Simulation summary

r²SCAN+U gives Ac3CuMn2O9 (P-3m1) an on-site magnetic moment m_Cu of -0.49 Bohr magnetons and an on-site magnetic moment m_Mn of 2.93 Bohr magnetons.
r²SCAN predicts that Pt3Ge2Si2 (C2/m) has a mean Bader effective charge Q_B of Pt of -1.13 e, a mean Bader effective charge Q_B of Ge of 0.50 e and a mean Bader effective charge Q_B of Si of 1.18 e.
r²SCAN predicts that selenium at the silicon position in amorphous N57.14Si42.86 (average over substitution sites, Fermi energy at E_v, relative to trigonal selenium and elemental silicon) (remark: the same calculation in HSE06 failed its lab check in oxides; a learned potential made the glass) has a formation energy of the defect with charge +1 of 5.67 eV, a formation energy of the defect with charge 0 of 5.63 eV and a formation energy of the defect with charge -1 of 7.13 eV.
r²SCAN+rVV10 shifted to the HSE06 gap predicts that RbSrCl3 (Pm-3m) has a long-wavelength refractive index of 1.57, an electronic dielectric constant of 2.47, a RI at 589 nm of 1.59, an Abbe no. of 46, an E_onset (direct absorption, α = 1/μm) of 6.24 eV and a computed absorption onset relative to the band gap of 0.24 eV.
HISS predicts that tetragonal PtS (single point on the r2SCAN geometry) has a computed band gap of 2.3 eV. In the lab, PtS (P42/mmc) shows a band gap of 0.64 eV (tetragonal, B17, polycrystal, thermal gap, p-type).
r²SCAN gives MgPd4Te (Amm2) a shortest Pd–Te bond length of 2.72 Å and a shortest Mg–Pd bond length of 2.73 Å.
r²SCAN+rVV10 predicts that monoclinic double perovskite Sr2InNbO6 has an average volume per atom of 13 Å³/atom. When Sr2InNbO6 (P21/c) is measured, the volume is 13.36 Å³/atom (diffraction).
r²SCAN+rVV10 predicts that C14H28N2O6 (P-1) has an average volume per atom of 8 Å³/atom.
r²SCAN predicts that SmCH (C2/m) has a σ_abs/V for a small spherical nanoparticle in water at λ = 400–700 nm of 39 μm²/μm³ and a σ_abs/V for a small spherical nanoparticle in water at λ = 700–1350 nm of 9.3 μm²/μm³.
r²SCAN gives EuPtSi (P2_13) a Eu phonon band center of 81 cm-1, a Pt phonon band center of 105 cm-1 and a Si phonon band center of 316 cm-1.
r²SCAN gives BaMgGaGe2 (I-4m2) a ⟨V_Bader⟩(Ba) of 27.1 Å3, a ⟨V_Bader⟩(Mg) of 6.9 Å3, a ⟨V_Bader⟩(Ga) of 22.9 Å3 and a ⟨V_Bader⟩(Ge) of 31.3 Å3.
GW (G0W0 from r²SCAN) predicts that Al3PAsSb (C222) has a computed band gap of 1.6 eV.
r²SCAN predicts that alpha-Nd2S3 has a Nd phonon band center of 112 cm-1 and a S phonon band center of 225 cm-1.
r²SCAN with HSE06 band edges predicts that nickel at the tin position in Mg2SnSiP4 (I-4) (in the growth environment that most promotes this defect) has a defect formation energy at mid-gap of 2.52 eV.
r²SCAN gives W2FeAl2Si4 (I4/mmm) a magnetic moment per atom of 0.0 μ_B/atom.
r²SCAN gives Sc2Hf2Sn2C (I4/mmm) (remark: metallic, and in good metals electrons carry most of the heat) a Pugh ratio (K/G) of 1.97, a v_l of 4.63 km/s, a transverse acoustic velocity of 2.55 km/s, a mean acoustic wave velocity of 2.84 km/s, a Debye temperature T_D of 306 K and a κ_L,min of 0.71 W/m-K.
r²SCAN gives Au2In2Sb (P-3m1) an average volume per atom of 24 Å³/atom.
HSE predicts that Na2Li8U11W2O44 (P-1) has a computed smallest direct gap of 3.29 eV, a computed energy gap including spin-orbit interaction of 2.88 eV and a computed spin-orbit-corrected direct band-gap energy of 2.90 eV.
HSE predicts that PuFeH5 (Immm) has a computed band gap of 1.6 eV.
r²SCAN+rVV10 with HSE06 band edges predicts that arsenic at the sulfur position in TiS3 (P2_1/m) (on the 2e position, fractional coordinates 0.03, 0.25, 0.82) (remark: further charges may be stable) has an emission FWHM at 300 K for hole capture in charge state -1 of 0.25 eV.
HSE06+D3 gives Xe (Im-3m) a D_calc of 3.002 g/cc, an average distance from each atom to its closest neighbor of 4.552 Å, a lattice parameter along the a axis of 5.257 Å and a ⟨d_NN⟩ (Xe site, 8-fold coordination) of 4.552 Å. Measurements on Xe (fcc, Fm-3m) find a density of 3.77 g/cm³.
r²SCAN+rVV10 predicts that a cubic ZnS(110)/ZnP2(001) junction has a work of separation per unit area of 0.423 J/m^2, a shortest distance across the interface of 2.37 Å and a potential step due to the interface dipole of 0.447 eV.
r²SCAN predicts that CaMnSbO6 (P-31c) has a Curie point temperature of 304 K, a mean-field transition temperature T_MF of 387 K, a paramagnetic Curie–Weiss temperature of 387 K and an energy span of the magnon dispersion of 136 meV.
r²SCAN predicts that HfZrRu (I4mm) has a ⟨V_Bader⟩(Hf) of 17.1 Å3, a ⟨V_Bader⟩(Zr) of 16.1 Å3 and a ⟨V_Bader⟩(Ru) of 22.6 Å3.